Cr3Si-type Mo3Si: calculated and measured properties

Lattice constant a. Calculations give 4.907 Å with PBE, 4.862 Å with PBEsol, 5.005 Å with vdW-DF2, 4.94 Å with rVV10, 4.886 Å with vdW-DF3-opt2, 4.796 Å with HSE06+D3, 4.855 Å with PBE0, 4.842 Å with LDA, 4.888 Å with optB86b-vdW, 4.885 Å with r2SCAN, 4.856 Å with HSE06, 4.829 Å with revPBE+D3, 4.973 Å with BLYP and 4.869 Å with revTPSS. In the lab it is 4.89 Å (cubic) and 4.893 Å (Cr3Si type, annealed).

C44. Calculations give 128.9 GPa with HSE06, 87.7 GPa with BLYP, 132 GPa with PBE0, 111 GPa with PBE, 129 GPa with r²SCANh, 124 GPa with AM05, 123 GPa with revTPSS, 120 GPa with LDA, 119.8 GPa with PBEsol, 123 GPa with r²SCAN+D4, 120 GPa with PBE+D3, 114 GPa with SCAN, 121 GPa with r2SCAN and 112 GPa with optB86b-vdW. In the lab it is 130 GPa (single crystal, nanoindentation).

Volume. Calculations give 14.3 Å³/atom with PBE0, 14.83 Å³/atom with optB88-vdW, 14.57 Å³/atom with r²SCAN+SOC, 14.57 Å³/atom with r2SCAN, 14.49 Å³/atom with SCAN, 14.94 Å³/atom with MACE-MPA-0 (machine-learned potential), 14.34 Å³/atom with HSE06, 14.76 Å³/atom with PBE, 14.36 Å³/atom with PBEsol, 14.28 Å³/atom with HSE12s+SOC, 14.48 Å³/atom with r²SCAN+rVV10, 14.89 Å³/atom with SevenNet-0 (machine-learned potential), 14.11 Å³/atom with LDA and 14.62 Å³/atom with rev-vdW-DF2. In the lab it is 14.61 Å³/atom (diffraction) and 14.58 Å³/atom (diffraction).

Heat capacity at 300 K. Calculations give 91.6 J/(K mol Mo3Si) with r2SCAN, 91.6 J/(K mol Mo3Si) with r²SCAN, quasi-harmonic to first order, at constant pressure, with the electrons' part, if any, 91.56 J/(K mol Mo3Si) with PBEsol and 89.92 J/(K mol Mo3Si) with PET-OMAD-S (machine-learned potential). Experiment gives 93.1 J/(mol K) (heat capacity, single crystal, 298 K), 22.23 cal/(mol K) (heat capacity, 298 K), 22.33 cal/(mol K) (heat capacity, 293 K) and 93 J/(mol K) (heat capacity, 298 K).

Debye temperature. Calculations give 510.6 K with PW91, 537 K with r2SCAN, 533.5 K with PBEsol, 551.2 K with HSE06, 399.1 K with SevenNet-l3i5 (machine-learned potential), 516.8 K with PBE, 523.6 K with PET-OMat-S (machine-learned potential), 527.2 K with PET-OMAD-S (machine-learned potential) and 534 K with r²SCAN, from the elastic constants. Experiment gives 450 K and 560 K (polycrystal, calorimetric, low-temperature specific heat).

Thermal expansion at 300 K. Calculations give 5.738 10⁻⁶/K with PBEsol, 5.8 10⁻⁶/K with r2SCAN, 5.587 10⁻⁶/K with PET-OMAD-S (machine-learned potential) and 5.8 10⁻⁶/K with r²SCAN, quasi-harmonic to first order. In the lab it is 6.6 10⁻⁶/K (cubic, single crystal, 293 to 1073 K).